Calculated properties

compound	symmetry	case	functional	result	experimental value
Bi2Se2S	R-3m	-	HSE06+D3	magnetic moment 0.00 μB per atom	-
CrMnCo4	C2/m	-	DFT (r2SCAN)	ħω_p 4.15 eV; Fermi-surface rms average of vF 3.67 ×10⁵ m/s; ρ0λ product 12.6 ×10⁻¹⁶ Ω m²; minimum plasma frequency 3.37 eV; maximum plasma energy ħω_p 4.82 eV; ρ × λ (best axis) 11.2 ×10⁻¹⁶ Ω m²	-
Rb2Sc2TiS6	C2/m	-	r2SCAN+rVV10 shifted to the HSE06 gap	long-wavelength refractive index 2.43; ion-clamped dielectric constant 5.93; refractive index n (λ = 589 nm) 2.79; Δn(λ → ∞) 0.279; birefringence value (Δn) at λ = 589 nm 0.557; direct-transition absorption onset at α = 1 × 10⁴ cm⁻¹ 2.33 eV	-
CrIr3	Pm-3m	-	WC	V/N 13.6 Å³ per atom	-
Cs2Hg3S4	Ibam	-	DFT (PBE)	unit-cell parameter a 6.448 Å; lattice parameter b 11.980 Å; cell parameter along the c axis 14.652 Å	a = 6.278, b = 11.601, c = 14.431 Å (293 K, diffraction, on the paper's own axes)
Ra3Ir2H12	P-3m1	-	hybrid DFT (HSE06)	theoretical lowest direct bandgap 4.39 eV; bandgap calculated with spin–orbit coupling (SOC) 4.05 eV; theoretical SOC-corrected minimum direct gap 4.05 eV	-
BiTeO4	C2	Te vacancy	DD-RSH-CAM	charge-state transition level (2+/+) referenced to the VBM 1.01 eV; charge-state transition level (2+/+) under the CBM 3.47 eV; charge-state transition level (−/2−) referenced to the VBM 2.58 eV; charge-state transition level (−/2−) under the CBM 1.90 eV	-
Pt5Cu	C2/m	-	DFT (r2SCAN)	ħω_p 6.09 eV; Fermi-surface rms average of vF 4.32 ×10⁵ m/s; ρ0λ product 6.73 ×10⁻¹⁶ Ω m²; minimum plasma frequency 4.60 eV; maximum plasma energy ħω_p 6.91 eV; ρ × λ (best axis) 5.19 ×10⁻¹⁶ Ω m²	-
Y3ScAl8	P3m1	-	DFT (r2SCAN)	absorption cross section per unit volume of a small sphere in water from 400 to 700 nm 12 μm²/μm³; absorption cross section per unit volume of a small sphere in water from 700 to 1350 nm 5.1 μm²/μm³	-
Cu2InScO4	P2/m	-	PET-OMAD-S (machine-learned potential)	average lattice thermal conductivity at 300 K 8.769 W/(m K); isotropic average of the lattice thermal conductivity tensor at 300 K in the absence of isotopic disorder 8.846 W/(m K)	-
C6H11BrO2	P2_1/c	-	r2SCAN+rVV10	heat of formation -0.37 eV/atom	-
Tb3Si2S8I	C2/c	-	DFT (r2SCAN)	ion-clamped dielectric constant 6.09; ionic dielectric constant 9.02; index of refraction (n) 2.47; refractive index anisotropy (Δn) 0.034; reflectivity below the band gap 0.179; high-frequency polarizability α∞ 47.6 Å³ per formula unit	-
Ta2V3Co	R-3m	-	r2SCAN + spin-orbit coupling	orbital magnetic moment of tantalum with spins along c -0.010 μ_B; orbital magnetic moment of vanadium with spins along c -0.007 μ_B; orbital magnetic moment of cobalt with spins along c 0.112 μ_B; orbital magnetic moment of vanadium with spins along the a axis -0.003 μ_B	-
AgSn2As3	Cc	-	HSE06 + spin-orbit coupling	intrinsic thermopower along the third most conductive direction at 300 K -67 μV K⁻¹; intrinsic thermopower along the third most conductive direction at 600 K -122 μV K⁻¹; intrinsic thermopower along the third most conductive direction at 900 K -82 μV K⁻¹	-
YF3	P6_3/m	-	DFT (r2SCAN)	mh (∥ ab) 3.7 m₀; effective mass of holes in the c direction 4.1 m₀	-
Rb2MnI6	Fm-3m	-	MS1	V/N 42.6 Å³ per atom	-